## YMoC2 (Pnma)
DFT-r2SCAN results
ΔE$_{hull}$: 29 meV per atom
E$_{coh}$: 6.61 eV per atom
Fermi-level density of states: 0.33 per eV per atom
Sommerfeld constant without mass enhancement: 3.12 mJ/(mol K²)
ρ: 6.66 g cm⁻³

## Pt2 Sr3 Zn3 (Cmcm, #63)
DFT-r2SCAN results
ΔE$_{hull}$: 0.0 meV per atom
E$_{coh}$: 3.29 eV per atom
Fermi-level density of states: 0.51 per eV per atom
Sommerfeld constant without mass enhancement: 9.60 mJ/(mol K²)
ρ: 7.17 g cm⁻³
formation enthalpy with spin-orbit coupling: -0.623 eV per atom

## La3CoPd (P21/c)
DFT-r2SCAN results
ΔE$_{hull}$: 74 meV per atom
E$_{coh}$: 4.43 eV per atom
Fermi-level density of states: 0.80 per eV per atom
Sommerfeld constant without mass enhancement: 9.40 mJ/(mol K²)
ρ: 7.32 g cm⁻³

## Al9 Pd2 Y3 (Immm, #71)
DFT-r2SCAN results
ΔE$_{hull}$: 26 meV per atom
E$_{coh}$: 4.44 eV per atom
Fermi-level density of states: 0.31 per eV per atom
Sommerfeld constant without mass enhancement: 10.2 mJ/(mol K²)
ρ: 4.60 g cm⁻³

## Sr2Pd6GeSb (C2/m)
DFT-r2SCAN results
ΔE$_{hull}$: 58 meV per atom
E$_{coh}$: 4.11 eV per atom
Fermi-level density of states: 0.42 per eV per atom
Sommerfeld constant without mass enhancement: 9.8 mJ/(mol K²)
ρ: 7.68 g cm⁻³
formation enthalpy with spin-orbit coupling: -0.647 eV per atom

## As1 C1 Cr2 (P6$_3$/mmc, #194)
DFT-r2SCAN results
ΔE$_{hull}$: 71 meV per atom
E$_{coh}$: 4.50 eV per atom
Fermi-level density of states: 0.41 per eV per atom
Sommerfeld constant without mass enhancement: 3.92 mJ/(mol K²)
ρ: 6.64 g cm⁻³

## TiTaAu4 (P4/mmm)
DFT-r2SCAN results
ΔE$_{hull}$: 69 meV per atom
E$_{coh}$: 4.62 eV per atom
Fermi-level density of states: 0.62 per eV per atom
Sommerfeld constant without mass enhancement: 8.76 mJ/(mol K²)
ρ: 16.28 g cm⁻³
formation enthalpy with spin-orbit coupling: -0.254 eV per atom

## Pt1 Se3 Tl1 U1 (Cmcm, #63)
r²SCAN+rVV10 results
ΔE$_{hull}$: 48 meV per atom
E$_{coh}$: 4.70 eV per atom
Fermi-level density of states: 0.40 per eV per atom
Sommerfeld constant without mass enhancement: 5.70 mJ/(mol K²)
ρ: 9.64 g cm⁻³
formation enthalpy with spin-orbit coupling: -0.906 eV per atom

## Bi4 Ca1 Rh6 (P$\bar{6}$m2, #187)
DFT-r2SCAN results
ΔE$_{hull}$: 79 meV per atom
E$_{coh}$: 4.21 eV per atom
Fermi-level density of states: 0.50 per eV per atom
Sommerfeld constant without mass enhancement: 12.9 mJ/(mol K²)
ρ: 11.47 g cm⁻³
formation enthalpy with spin-orbit coupling: -0.164 eV per atom

## As1 Mg1 Ni1 (Pnma, #62)
DFT-r2SCAN results
ΔE$_{hull}$: 27 meV per atom
E$_{coh}$: 3.58 eV per atom
Fermi-level density of states: 0.46 per eV per atom
Sommerfeld constant without mass enhancement: 3.24 mJ/(mol K²)
ρ: 5.85 g cm⁻³

## Ge1 N1 Ru2 Sr2 (Immm, #71)
DFT-r2SCAN results
ΔE$_{hull}$: 39 meV per atom
E$_{coh}$: 4.65 eV per atom
Fermi-level density of states: 0.46 per eV per atom
Sommerfeld constant without mass enhancement: 6.48 mJ/(mol K²)
ρ: 6.11 g cm⁻³

## Ag6 Br12 Rh1 (R$\bar{3}$, #148)
r²SCAN+rVV10 results
ΔE$_{hull}$: 32 meV per atom
E$_{coh}$: 2.62 eV per atom
Fermi-level density of states: 0.44 per eV per atom
Sommerfeld constant without mass enhancement: 19.9 mJ/(mol K²)
ρ: 5.71 g cm⁻³

## Al1 Au1 La1 (P$\bar{6}$m2, #187)
DFT-r2SCAN results
ΔE$_{hull}$: 31 meV per atom
E$_{coh}$: 4.44 eV per atom
Fermi-level density of states: 0.55 per eV per atom
Sommerfeld constant without mass enhancement: 3.87 mJ/(mol K²)
ρ: 8.32 g cm⁻³
formation enthalpy with spin-orbit coupling: -0.817 eV per atom

## C3 Ti2 W1 (C2/m, #12)
DFT-r2SCAN results
ΔE$_{hull}$: 41 meV per atom
E$_{coh}$: 7.40 eV per atom
Fermi-level density of states: 0.30 per eV per atom
Sommerfeld constant without mass enhancement: 4.26 mJ/(mol K²)
ρ: 8.62 g cm⁻³
formation enthalpy with spin-orbit coupling: -0.692 eV per atom

## In1 Mo3 Se3 (P6$_3$/m, #176)
r²SCAN+rVV10 results
ΔE$_{hull}$: 6 meV per atom
E$_{coh}$: 4.61 eV per atom
Fermi-level density of states: 0.015 per eV per atom
Sommerfeld constant without mass enhancement: 0.28 mJ/(mol K²)
ρ: 6.92 g cm⁻³
experiment: Sommerfeld coefficient 0.91 mJ/(mol K²) for In2Mo6Se6 (with about 5% of the In missing, from 1.3 to 10 K, by relaxation calorimetry, on a single crystal)

## Cr1 Cu2 O4 (Fd$\bar{3}$m, #227)
r²SCAN+U results
ΔE$_{hull}$: 125 meV per atom
Fermi-level density of states: 0.44 per eV per atom
Sommerfeld constant without mass enhancement: 7.35 mJ/(mol K²)
ρ: 5.75 g cm⁻³